First-principles data

DFT (PBEsol) run on PdB [Cmcm] finished: cell volume per atom = 10 Å3/atom
DFT (PBEsol) run on BrHORb₂ [#11] finished: cell volume per atom = 26 Å3/atom
r2SCAN meta-GGA run on Al₃CuNi₂Zr₃ [#189] finished: cell volume per atom = 16 Å3/atom
r2SCAN meta-GGA run on Ba₉F₂Hf₆O₂₃Sc₂ [#119] finished: cell volume per atom = 15 Å3/atom
SevenNet-l3i5 (machine-learned potential) run on MoSe₂ [#205] finished: cell volume per atom = 20 Å3/atom
r2SCAN meta-GGA run on AuIn₂Pd [#71] finished: cell volume per atom = 19 Å3/atom
r2SCAN+rVV10 run on IrMo₄Ti₅ [#123] finished: cell volume per atom = 15 Å3/atom
DFT (PBEsol) run on AgCd2AlTe4 [I-42m] finished: cell volume per atom = 32 Å3/atom
r2SCAN+rVV10 run on Ba₅Br₁₂Na₂ [#12] finished: cell volume per atom = 37 Å3/atom
r2SCAN+rVV10 run on TbAgTe2 [P-421m] finished: cell volume per atom = 29 Å3/atom
r2SCAN+U+rVV10 run on Al₂Br₈V [#12] finished: cell volume per atom = 30 Å3/atom
rev-vdW-DF2 run on TeSe [P1] (remark: doubtful: it relaxed to a cell whose proportions differ from the given one's by over 8%) finished: cell volume per atom = 29 Å3/atom
r2SCAN+rVV10 run on MoP₂ [#36], at 9 GPa finished: cell volume per atom = 14 Å3/atom
PET-OMAD-S (machine-learned potential) run on Mo₃Ru₂V₄ [#164] finished: cell volume per atom = 14 Å3/atom
r2SCAN+rVV10 run on C₁₆H₁₂Cd₃N₂O₁₆ [#2] finished: cell volume per atom = 10 Å3/atom
r2SCAN meta-GGA run on AlF₆InZn [#74] finished: cell volume per atom = 14 Å3/atom
PET-OMAD-S (machine-learned potential) run on WRu2Li [Fm-3m] finished: cell volume per atom = 13 Å3/atom
AM05 run on AuO₂Sb [#166] finished: cell volume per atom = 18 Å3/atom
MACE-MPA-0 (machine-learned potential) run on Au₂BaSnTe₄ [#23] finished: cell volume per atom = 37 Å3/atom
DFT (PBEsol) run on CeGa₆Ir₂La [#38], -1% biaxial strain in the (001) plane finished: cell volume per atom = 19 Å3/atom
PET-OMat-S (machine-learned potential) run on RuCo2Ni [Cm] finished: cell volume per atom = 12 Å3/atom
DFT (PBEsol) run on Fe₃S₄ [#227] (remark: doubtful) finished: cell volume per atom = 14 Å3/atom; vs measured: Fe3S4 (R-3m): volume 17.13 Å³/atom (diffraction)
r2SCANh run on O₁₂W₆Zn [#148] finished: cell volume per atom = 12 Å3/atom
MACE-MPA-0+D3(BJ) (machine-learned potential) run on GeTe₄Zn₂ [#121], -1.5% uniaxial strain along [100] finished: cell volume per atom = 30 Å3/atom
DFT (PBEsol) run on CaCd₂Se₄Zn [#160] finished: cell volume per atom = 28 Å3/atom
r2SCAN meta-GGA run on AuMg₄ [#87] finished: cell volume per atom = 20 Å3/atom
r2SCAN meta-GGA run on Cu2VTe3 [C2/m] finished: cell volume per atom = 23 Å3/atom
r2SCAN+rVV10 run on C₄H₁₀N₄O₆ [#14] finished: cell volume per atom = 8 Å3/atom; vs measured: volume 8.86 Å³/atom (80 K, diffraction)
r2SCAN meta-GGA run on GaHfIr [#216] finished: cell volume per atom = 19 Å3/atom
r2SCAN meta-GGA run on Gd₂MgO₆Pt [#14] finished: cell volume per atom = 12 Å3/atom
r2SCAN+rVV10 run on Sc2O3 [R-3], no spin finished: cell volume per atom = 12 Å3/atom; vs measured: Sc2O3 (Ia-3): volume 11.96 Å³/atom (diffraction)
MACE-MPA-0 (machine-learned potential) run on ordered TiGe₀.₄Si₀.₆ [#10] finished: cell volume per atom = 15 Å3/atom